Computed values

Calculations on Ta₂SrO₆ in C2/m, no. 12 with r²SCAN yield a phonon entropy Sph(50 K) of 16.2 J/(mol K), a phonon entropy Sph(100 K) of 54.9 J/(mol K), a phonon entropy Sph(200 K) of 130.5 J/(mol K), a phonon entropy Sph(298 K) of 192.6 J/(mol K), a phonon entropy Sph(600 K) of 325.8 J/(mol K) and a phonon entropy Sph(1000 K) of 434.7 J/(mol K).
With r²SCAN, we obtain for MoGdN₃ in C2/c, no. 15 a phonon entropy Sph(50 K) of 10.0 J/(mol K), a phonon entropy Sph(100 K) of 31.0 J/(mol K), a phonon entropy Sph(200 K) of 72.0 J/(mol K), a phonon entropy Sph(298 K) of 105.5 J/(mol K), a phonon entropy Sph(600 K) of 178.5 J/(mol K) and a phonon entropy Sph(1000 K) of 238.5 J/(mol K).
Calculations on BeK₂F₄ in Pnma, no. 62 with r²SCAN yield a phonon entropy Sph(50 K) of 21.0 J/(mol K), a phonon entropy Sph(100 K) of 65.1 J/(mol K), a phonon entropy Sph(200 K) of 138.6 J/(mol K), a phonon entropy Sph(298 K) of 191.8 J/(mol K), a phonon entropy Sph(600 K) of 298.9 J/(mol K) and a phonon entropy Sph(1000 K) of 385.0 J/(mol K).
Calculations on CaLaAuTe3 in Cmcm with r²SCAN+rVV10 yield a phonon entropy Sph(50 K) of 61.2 J/(mol K), a phonon entropy Sph(100 K) of 135.0 J/(mol K), a phonon entropy Sph(200 K) of 229.2 J/(mol K), a phonon entropy Sph(298 K) of 287.4 J/(mol K), a phonon entropy Sph(600 K) of 390.6 J/(mol K) and a phonon entropy Sph(1000 K) of 466.8 J/(mol K).
With r²SCAN+rVV10, we obtain for SnCa₂Se₃ in P3̄m1, no. 164 a phonon entropy Sph(50 K) of 31.2 J/(mol K), a phonon entropy Sph(100 K) of 91.2 J/(mol K), a phonon entropy Sph(200 K) of 178.8 J/(mol K), a phonon entropy Sph(298 K) of 235.2 J/(mol K), a phonon entropy Sph(600 K) of 337.8 J/(mol K) and a phonon entropy Sph(1000 K) of 413.4 J/(mol K).
Calculations on RuO₅P in C2/c, no. 15 with r²SCAN yield a phonon entropy Sph(50 K) of 5.6 J/(mol K), a phonon entropy Sph(100 K) of 22.4 J/(mol K), a phonon entropy Sph(200 K) of 65.8 J/(mol K), a phonon entropy Sph(298 K) of 105.7 J/(mol K), a phonon entropy Sph(600 K) of 200.2 J/(mol K) and a phonon entropy Sph(1000 K) of 281.4 J/(mol K).
With r²SCAN, we obtain for Ba(NO3)Cl in Pnma a phonon entropy Sph(50 K) of 22.2 J/(mol K), a phonon entropy Sph(100 K) of 62.4 J/(mol K), a phonon entropy Sph(200 K) of 121.8 J/(mol K), a phonon entropy Sph(298 K) of 162.0 J/(mol K), a phonon entropy Sph(600 K) of 245.4 J/(mol K) and a phonon entropy Sph(1000 K) of 315.0 J/(mol K).
With r²SCAN, we obtain for Gd₂O₂Se in P3̄m1, no. 164 a phonon entropy Sph(50 K) of 11.5 J/(mol K), a phonon entropy Sph(100 K) of 42.0 J/(mol K), a phonon entropy Sph(200 K) of 96.5 J/(mol K), a phonon entropy Sph(298 K) of 138.0 J/(mol K), a phonon entropy Sph(600 K) of 219.0 J/(mol K) and a phonon entropy Sph(1000 K) of 281.0 J/(mol K).
With r²SCAN+rVV10, we obtain for C₁₀H₁₀Br₄MnN₂ in C2/c, no. 15 a phonon entropy Sph(50 K) of 65 J/(mol K), a phonon entropy Sph(100 K) of 162 J/(mol K), a phonon entropy Sph(200 K) of 300 J/(mol K), a phonon entropy Sph(298 K) of 405 J/(mol K), a phonon entropy Sph(600 K) of 662 J/(mol K) and a phonon entropy Sph(1000 K) of 913 J/(mol K).
Calculations on beta-TaON in P2₁/c, no. 14 with r²SCAN yield a phonon entropy Sph(50 K) of 2.4 J/(mol K), a phonon entropy Sph(100 K) of 10.8 J/(mol K), a phonon entropy Sph(200 K) of 30.9 J/(mol K), a phonon entropy Sph(298 K) of 49.5 J/(mol K), a phonon entropy Sph(600 K) of 92.1 J/(mol K) and a phonon entropy Sph(1000 K) of 127.8 J/(mol K).
With r²SCAN, we obtain for Nd2HfS5 in Pnma a phonon entropy Sph(50 K) of 23.2 J/(mol K), a phonon entropy Sph(100 K) of 76.0 J/(mol K), a phonon entropy Sph(200 K) of 173.6 J/(mol K), a phonon entropy Sph(298 K) of 244.0 J/(mol K), a phonon entropy Sph(600 K) of 377.6 J/(mol K) and a phonon entropy Sph(1000 K) of 477.6 J/(mol K).
Calculations on Ag2MgP2S6 in C2/c with r²SCAN+rVV10 yield a phonon entropy Sph(50 K) of 47 J/(mol K), a phonon entropy Sph(100 K) of 114 J/(mol K), a phonon entropy Sph(200 K) of 233 J/(mol K), a phonon entropy Sph(298 K) of 321 J/(mol K), a phonon entropy Sph(600 K) of 498 J/(mol K) and a phonon entropy Sph(1000 K) of 635 J/(mol K).
Calculations on SrBa₂S₃ in P3̄m1, no. 164 with r²SCAN+rVV10 yield a phonon entropy Sph(50 K) of 27.0 J/(mol K), a phonon entropy Sph(100 K) of 82.8 J/(mol K), a phonon entropy Sph(200 K) of 167.4 J/(mol K), a phonon entropy Sph(298 K) of 223.2 J/(mol K), a phonon entropy Sph(600 K) of 325.8 J/(mol K) and a phonon entropy Sph(1000 K) of 401.4 J/(mol K).
Calculations on LiCaSb in Pnma with r²SCAN yield a phonon entropy Sph(50 K) of 10.2 J/(mol K), a phonon entropy Sph(100 K) of 33.0 J/(mol K), a phonon entropy Sph(200 K) of 70.5 J/(mol K), a phonon entropy Sph(298 K) of 96.9 J/(mol K), a phonon entropy Sph(600 K) of 147.0 J/(mol K) and a phonon entropy Sph(1000 K) of 184.5 J/(mol K).
Calculations on Sc₂TeSe₂ in Immm, no. 71 with r²SCAN+rVV10 yield a phonon entropy Sph(50 K) of 24.0 J/(mol K), a phonon entropy Sph(100 K) of 67.5 J/(mol K), a phonon entropy Sph(200 K) of 136.5 J/(mol K), a phonon entropy Sph(298 K) of 182.0 J/(mol K), a phonon entropy Sph(600 K) of 267.0 J/(mol K) and a phonon entropy Sph(1000 K) of 330.0 J/(mol K).
Calculations on Pb₃Th in Pm3̄m, no. 221 with r²SCAN yield a phonon entropy Sph(50 K) of 60.0 J/(mol K), a phonon entropy Sph(100 K) of 118.8 J/(mol K), a phonon entropy Sph(200 K) of 184.8 J/(mol K), a phonon entropy Sph(298 K) of 224.4 J/(mol K), a phonon entropy Sph(600 K) of 293.6 J/(mol K) and a phonon entropy Sph(1000 K) of 344.4 J/(mol K).
With r²SCAN+U, we obtain for BaMnF5 in P212121 a phonon entropy Sph(50 K) of 19.6 J/(mol K), a phonon entropy Sph(100 K) of 60.9 J/(mol K), a phonon entropy Sph(200 K) of 135.1 J/(mol K), a phonon entropy Sph(298 K) of 191.1 J/(mol K), a phonon entropy Sph(600 K) of 303.1 J/(mol K) and a phonon entropy Sph(1000 K) of 390.6 J/(mol K).
With r²SCAN+rVV10, we obtain for perovskite ZrBaS₃ a phonon entropy Sph(50 K) of 22.5 J/(mol K), a phonon entropy Sph(100 K) of 62.5 J/(mol K), a phonon entropy Sph(200 K) of 127.5 J/(mol K), a phonon entropy Sph(298 K) of 172.0 J/(mol K), a phonon entropy Sph(600 K) of 256.0 J/(mol K) and a phonon entropy Sph(1000 K) of 319.0 J/(mol K). In the lab, ZrBaS3 (Pnma) shows a standard entropy of 173.4 J/(mol K) (powder, 298.15 K, low-temperature calorimetry).
Calculations on Zn2VN3 in Cmc21 with r²SCAN yield a phonon entropy Sph(50 K) of 6.6 J/(mol K), a phonon entropy Sph(100 K) of 27.6 J/(mol K), a phonon entropy Sph(200 K) of 72.6 J/(mol K), a phonon entropy Sph(298 K) of 112.2 J/(mol K), a phonon entropy Sph(600 K) of 199.8 J/(mol K) and a phonon entropy Sph(1000 K) of 271.8 J/(mol K).
With r²SCAN, we obtain for AlSr₃N₃ in P6₃/m, no. 176 a phonon entropy Sph(50 K) of 14.7 J/(mol K), a phonon entropy Sph(100 K) of 51.8 J/(mol K), a phonon entropy Sph(200 K) of 121.8 J/(mol K), a phonon entropy Sph(298 K) of 175.0 J/(mol K), a phonon entropy Sph(600 K) of 284.9 J/(mol K) and a phonon entropy Sph(1000 K) of 371.0 J/(mol K).
Calculations on C11b PdZr₂ with r²SCAN yield a phonon entropy Sph(50 K) of 15.6 J/(mol K), a phonon entropy Sph(100 K) of 45.3 J/(mol K), a phonon entropy Sph(200 K) of 88.8 J/(mol K), a phonon entropy Sph(298 K) of 117.0 J/(mol K), a phonon entropy Sph(600 K) of 168.3 J/(mol K) and a phonon entropy Sph(1000 K) of 206.1 J/(mol K).
Calculations on Zr2Se in Pnnm with r²SCAN yield a phonon entropy Sph(50 K) of 7.2 J/(mol K), a phonon entropy Sph(100 K) of 30.0 J/(mol K), a phonon entropy Sph(200 K) of 70.2 J/(mol K), a phonon entropy Sph(298 K) of 97.8 J/(mol K), a phonon entropy Sph(600 K) of 148.5 J/(mol K) and a phonon entropy Sph(1000 K) of 186.3 J/(mol K).
Calculations on Ni₄TiZr₂Sb₄ in I4̄2m, no. 121 with r²SCAN yield a phonon entropy Sph(50 K) of 25 J/(mol K), a phonon entropy Sph(100 K) of 101 J/(mol K), a phonon entropy Sph(200 K) of 243 J/(mol K), a phonon entropy Sph(298 K) of 342 J/(mol K), a phonon entropy Sph(600 K) of 527 J/(mol K) and a phonon entropy Sph(1000 K) of 666 J/(mol K).
With r²SCAN, we obtain for CuAu-ordered AlCuS₂ a phonon entropy Sph(50 K) of 10.0 J/(mol K), a phonon entropy Sph(100 K) of 32.0 J/(mol K), a phonon entropy Sph(200 K) of 73.6 J/(mol K), a phonon entropy Sph(298 K) of 105.6 J/(mol K), a phonon entropy Sph(600 K) of 170.0 J/(mol K) and a phonon entropy Sph(1000 K) of 220.0 J/(mol K).